Computed values

Ta2Nb [Cmme]; linear response in PBEsol; electron-phonon coupling strength 1.06
Mg₃Ca₃Sb₄ [P3m1]; r2SCAN meta-GGA; density ρ 3.77 g/cc; crystal binding energy relative to isolated atoms 3.11 eV atom⁻¹
KSCN [Cm]; r2SCAN meta-GGA; density ρ 1.63 g/cc; crystal binding energy relative to isolated atoms 4.55 eV atom⁻¹; vs observed: KSCN (Pbcm): density = 1.88 g/cm³ (298 K)
InRbBr₂ [Amm2]; r²SCAN+rVV10; formation energy from the elements -1.35 eV atom⁻¹
Pt₂RbSe₃ [R3̄m]; r²SCAN+rVV10; theoretical Kane energy at the minimum direct band gap 0.32 eV; theoretical optical absorption edge minus bandgap 0.13 eV
GaHgNi₃S₂ [R3̄m]; r2SCAN meta-GGA; average volume per atom 15.4 Å3/atom
SnGaCaH [P3m1]; DFT (PBEsol) (remark: without LO-TO splitting); highest-frequency Γ mode without LO–TO splitting 1255 cm⁻¹
LiFe(CO3)2 [R-3]; r2SCAN meta-GGA; maximum local moment m_max 3.97 Bohr magnetons; magnetisation μ0M 0.00 T; magnetic energy difference ΔE = E_other − EFM (lowest-energy other order) -15 meV per magnetic atom
gamma-ZrH [P42/mmc], +1.5% shear strain between [001] and [100]; revPBE; theoretical Eg 0.00 eV
Co₂La₂O₅ [Pmc2₁]; r2SCAN meta-GGA; maximum altermagnetic spin splitting 0.05 eV; average AM spin splitting 0.009 eV; stabilization energy of the best altermagnetic state over the best non-altermagnetic state 13.4 meV per magnetic atom
AgLiCl₂ [P4/mmm]; DFT (PBE); directionally averaged hole effective mass (harmonic mean) 0.710 m_e; AgCl–LiCl mixing energy (Fm3̄m endmembers as reference) 32.75 meV atom⁻¹
NaAu3S2 [R-3m]; r2SCAN meta-GGA (remark: without LO-TO splitting); highest-frequency Γ mode without LO–TO splitting 352 cm⁻¹
AlAgO₂ [I4̄2d]; a calculation of effective masses (r²SCAN on HSE06's structure, without spin-orbit coupling) (remark: or more); largest principal effective mass of holes 50 m_e
NSe₂Br₃ [Fmm2]; r²SCAN+D4; average volume per atom 29.5 Å3/atom
ScYN2 [R3m]; PET-OMat-S+D3(BJ) (machine-learned potential) (remark: without LO-TO splitting); highest-frequency Γ mode without LO–TO splitting 593 cm⁻¹
Pd5Hg2Pb [P4/mmm]; r2SCAN meta-GGA; average volume per atom 17.2 Å3/atom
Nb₄Zr₈CN₁₁ [P3̄m1]; AM05; average DOS within approximately ±0.4 eV of the Fermi level 0.356 states/eV per atom
Au₄PbSrS₄ [C2]; HSE06 hybrid DFT; theoretical minimum direct band gap 2.58 eV
ReMo₃ [Fm3̄m]; isotropic Eliashberg theory in PBEsol; Tc (isotropic Migdal–Eliashberg) 12.9 K; vs observed: Mo0.75Re0.25 (Mo-base solid solution, Im-3m): superconducting temperature = 9.8 K (single crystal)
α-GeTe [R3m]; r2SCAN meta-GGA; average volume per atom 27.9 Å3/atom; vs observed: GeTe (Fm-3m): volume = 27.27 Å³/atom (diffraction)
FeThB [I4₁md]; r2SCAN meta-GGA; formation energy from the elements -0.07 eV atom⁻¹
Ga₂Al₂La [P3̄m1]; DFT (PBEsol); average DOS within approximately ±0.2 eV of the Fermi level 0.488 states/eV per atom; directionally averaged bare plasma frequency 4.491 eV; intraband plasma frequency ωp (E ∥ ab) 4.369 eV; Drude plasma frequency for light polarized along c 4.724 eV; product of resistivity and electron mean free path, averaged over directions 14.87 10⁻¹⁶ Ω m²; basal-plane ρλ 15.30 10⁻¹⁶ Ω m²
matteuccite (NaHSO₄·H₂O); DFT (PBE); average volume per atom 11.4 Å3/atom; vs observed: volume = 10.83 Å³/atom (diffraction)
SrCu2O3 [I41/amd]; r²SCAN linear response; spin-wave velocity vsw from linear-response theory 187.4 km/s
IrTlCl₆ [R3̄]; rev-vdW-DF2; density ρ 5.36 g/cc; DOS(EF) 0.179 per eV per atom
C15 Mo₂Zr [Fd3̄m], +2.4% isotropic strain within the (001) plane; DFT (PBEsol); basal-plane ρe-ph at 300 K 13.71 μΩ·cm; phonon-induced electrical resistivity in the c direction at 300 K 14.07 μΩ·cm; e-ph coupling constant 0.297; mean free path of electrons at 300 K 9.143 nm
Al₈Cu₄Zr [I4/mmm]; DFT (PBE); density ρ 4.82 g/cc; energy relative to competing phases 38 meV atom⁻¹; crystal binding energy relative to isolated atoms 3.93 eV atom⁻¹; DOS(EF) 0.31 per eV per atom
WNbCr₂O₈ [P2]; r2SCAN meta-GGA; density ρ 6.62 g/cc; crystal binding energy relative to isolated atoms 6.17 eV atom⁻¹; DOS(EF) 0.18 per eV per atom
Al₂Li₃ [R3̄m]; DFT (PBEsol); phonon-limited TCR at 300 K 0.41 % per K
MoWSTe₃ [Cm], atomically thin sheet, 3-layer; PET-OMat-S+D3(BJ) (machine-learned potential); cleaving energy 0.59 J/m²
wurtzite CdSe, under 4 GPa; DFT (PBEsol); theoretical direct band gap 0.664 eV; vs observed: CdSe (α, P63mc) at ambient pressure: band gap = 1.74 eV (298 K)
MgPt [P2₁3]; DFT (PBEsol); average DOS within approximately ±0.2 eV of the Fermi level 0.380 states/eV per atom